Measured properties

Task: give the experimental result for Al13Tl3S21 (Cm, 148 atoms per cell, 295 K, diffraction).
Answer: volume of the unit cell 3382 Å³

Task: give the experimental result for ZnK2(CN)4 (spinel, Fd-3m, Z = 8).
Answer: volume of the unit cell 1972 Å³

Q: What volume of the unit cell has been measured for Np (Pnma, 8 atoms per cell, diffraction)?
A: 153.8 Å³.

Task: give the experimental result for GdNiSn (Pnma, Z = 4, X-ray powder diffraction).
Answer: volume of the unit cell 246.7 Å³

Q: What volume of the unit cell has been measured for AgCN4H4 (P-1, Z = 2, 298 K, diffraction)?
A: 206.7 Å³.

Task: give the experimental result for Hg3AsSe4I (hexagonal, P63mc, Z = 2).
Answer: volume of the unit cell 510.5 Å³

Q: What volume of the unit cell has been measured for Nd3Cu4Sn4 (Immm, Z = 2, powder diffraction)?
A: 474.4 Å³.

Task: give the experimental result for TiCr2 (P63/mmc, Z = 4, powder XRD).
Answer: volume of the unit cell 169 Å³